Simulation summary

Within r2SCAN+rVV10, tetragonal K2 Se4 Sn1 Zn1 (I-42m, tetragonal) is found to have an energy above hull of 0.0 meV/atom, a cohesive energy of 3.23 eV/atom, a density of 4.50 g/cm³ and a formation energy with spin-orbit coupling of -1.007 eV/atom.

Holes in Ag2GaAlTe4 (I-4) was studied in r2SCAN with spin–orbit coupling, where its highest power factor over relaxation time (300 K) equals 5.8 ×10¹⁰ W/(m K² s), its highest power factor over relaxation time (600 K) equals 19 ×10¹⁰ W/(m K² s) and its highest power factor over relaxation time (900 K) equals 34 ×10¹⁰ W/(m K² s).

Within r2SCAN meta-GGA, Ti4Zn5Al2 (P2/m) is found to have a density of 5.53 g/cm³.

Within r2SCAN meta-GGA, rhombohedral MoB2 (at 5 GPa) is found to have a lowest optical phonon at the zone centre (negative if imaginary) of 196.8 cm⁻¹.

Within r2SCAN meta-GGA, a (001) slab of orthorhombic La2 Mo2 O7 (Pnnm, orthorhombic) (terminated by La2 Mo2 O7 over La2 Mo2 O7) is found to have a tensile surface stress averaged over directions of 0.7 N/m.

tetragonal Ge2 Ru2 Tm1 (I4/mmm, tetragonal) was studied in r2SCAN meta-GGA, where its electrons per atom (filled shells, Tm 5d) equals 1.9, its band centre from the Fermi level (filled shells, Tm 5d) equals -2.77 eV, its electrons per atom (filled shells, Ru 4d) equals 7.5, its band centre from the Fermi level (filled shells, Ru 4d) equals -2.27 eV, its electrons per atom (filled shells, Ge 4s) equals 1.3 and its band centre from the Fermi level (filled shells, Ge 4s) equals -9.41 eV.

Within r2SCAN meta-GGA, LiInTeS4 (Imma) is found to have a nearest neighbours (Li–S) of 2.44 Å, a nearest neighbours (In–S) of 2.61 Å and a nearest neighbours (Te–S) of 2.68 Å.

Within r2SCAN+rVV10, W2S5 (Amm2) is found to have a volume of 20.2 Å³ per atom.

triclinic C12H10N2Te2 (P1, triclinic) (at 1.5 GPa) was studied in HISS, where its computed band gap equals 2.56 eV.

Within r2SCAN+U, tetragonal CuCr2O4 (I41/amd, tetragonal) is found to have a vibrational free energy (50 K) of 72 meV/atom, a vibrational free energy (100 K) of 71 meV/atom, a vibrational free energy (200 K) of 64 meV/atom, a vibrational free energy (298 K) of 50 meV/atom, a vibrational free energy (600 K) of -26 meV/atom and a vibrational free energy (1000 K) of -183 meV/atom.

Within r2SCAN meta-GGA, trigonal F6 Ga1 Li1 Ra1 (P312, trigonal) is found to have an electrons per atom (filled shells, Ga 4s) of 0.4, a band centre from the valence band top (filled shells, Ga 4s) of -4.33 eV, an electrons per atom (filled shells, Ga 4p) of 0.6, a band centre from the valence band top (filled shells, Ga 4p) of -2.59 eV, an electrons per atom (filled shells, F 2p) of 5.7 and a band centre from the valence band top (filled shells, F 2p) of -1.18 eV.

tetragonal C4 Hg1 N4 S4 Zn1 (I-4, tetragonal) was studied in r2SCAN meta-GGA, where its elastic constant (C16) equals -0.8 GPa.

orthorhombic Np1 O6 Ta1 Tl1 (Imma, orthorhombic) was studied in r2SCAN shifted to the HSE06 gap, where its refractive index at 589 nm (along a) equals 2.20, its refractive index at 589 nm (along b) equals 2.22 and its refractive index at 589 nm (along c) equals 2.20.

rhombohedral BaTiO3 (R3m) was studied in HSEsol, where its formation energy equals -3.35 eV per atom. Experiment gives BaTiO3 (P4mm) a formation enthalpy of -1660 kJ/mol (298 K, Barin's thermochemical tables).

trigonal Br4 Cl2 Pb3 (P-3m1, trigonal) (on the lattice of Sn3Cl2Br4) was studied in HSE12s, where its computed smallest direct gap equals 3.512 eV and its median energy of the optical transitions equals 6.497 eV.

Within r2SCAN with HSE06 band edges, interstitial H in SrGaTaO5 (C2/c) (in the growth that favours it most) is found to have a formation energy with Fermi level in mid gap of 0.28 eV.